DFT results

Ba2PdO2Cl2 [I4/mmm]
functional: r2SCAN
volume: 20.8 Å³ per atom

Ga2AlAs3 [I-4m2], under uniaxial strain of +0.75% in the [100] direction
functional: PBEsol
volume: 23.1 Å³ per atom

CsInPo2 [I4/mcm]
functional: r2SCAN+rVV10
volume: 41.1 Å³ per atom

OsO2 [P21/c]
functional: r2SCAN
volume: 10.4 Å³ per atom
expt.: OsO2 (P42/mnm): volume = 10.75 Å³/atom (diffraction)